Calculated properties

B3LYP predicts that Cu4O3 (I41/amd) has a spin moment of Cu of 0.67 μB. In experiments on it, the ordered moment is 0.46 μB (single crystal, for Cu, single-crystal neutron diffraction). HSE06+D3 predicts that CuAl2O4 spinel has a spin moment of Cu of 0.78 μB.